Simulation summary

When Fe₂LaCaO₆ in Pmn2₁, No. 31 is calculated with r²SCAN+U, the volume is 11.5 Å³ per atom. Measurements on Fe2LaCaO6 (P-1) find a volume of 12.11 Å³/atom (diffraction).

When Al₂CuLiS₄ in I-4, No. 82 is calculated with DFT (r2SCAN), the density is 2.77 g/cm³, the energy above competing phases is 6 meV/atom and the cohesive energy is 4.27 eV/atom.

We ran r²SCAN+rVV10 on PaCr₂Tl₃Se₆ in C2/m, No. 12 and found that its magnetisation is 0.31 T and its spin polarisation at Fermi level is 100 %.

We ran r²SCAN+U on NiNa₂Cl₂F₂ in C2/m, No. 12 and found that its mean electron effective mass is 4.30 electron masses.

We ran DFT (r2SCAN) on Ca4SnSe2S3 in Cmcm and found that its calculated band gap is 0.42 eV.

We ran phonons at Γ and the response to a field (r²SCAN+rVV10) on ScBa₆LiTe₄S₆ in P-3, No. 147 (temperature: 600, bands: hse06, carriers: electrons, doping: 19) and found that its static permittivity, as AMSET was given it is 14.4 and its polar phonon's effective energy is 23 meV.

When Co₆Y₁₂Ge in Im-3, No. 204 is calculated with DFT (r2SCAN), the site moments (Y) is -0.13 μB and the site moments (Co) is 0.95 μB.

We ran MS0 on VNaCs₂I₆ in P-3m1, No. 164 (applied [1-100]–[0001] shear of +4.5%) (remark: doubtful: the average over energy may be far from the value at the Fermi level itself, and can even change the other way) and found that its density of states within about 0.2 eV of the Fermi level is 0.527 states/eV per atom.

When NpBaTlCl₆ in P-31c, No. 163 is calculated with r²SCAN+U, the energy above hull is 93 meV/atom and the density is 4.02 g/cm³.

We ran BEEF-vdW on FePt3Ni8 in P2/m and found that its density of states within about 0.4 eV of the Fermi level is 1.239 states/eV per atom, its spin polarisation near the Fermi level is -52.84 % and its largest spin moment on one atom is 2.922 μB.

We ran r²SCAN-L on Rh2ZnSn4 in R-3m (remark: doubtful: it includes the strain energy of another functional's geometry) and found that its formation energy is -0.28 eV per atom.

We ran DFT (PBEsol) on Sn2Zn4SeTe5 in P3m1 and found that its elastic constant C44 is 25.17 GPa, its Poisson's ratio (Hill average) is 0.331, its longitudinal speed of sound in a polycrystal is 3.551 km/s, its transverse speed of sound in a polycrystal is 1.783 km/s and its elastic Debye temperature is 205.0 K.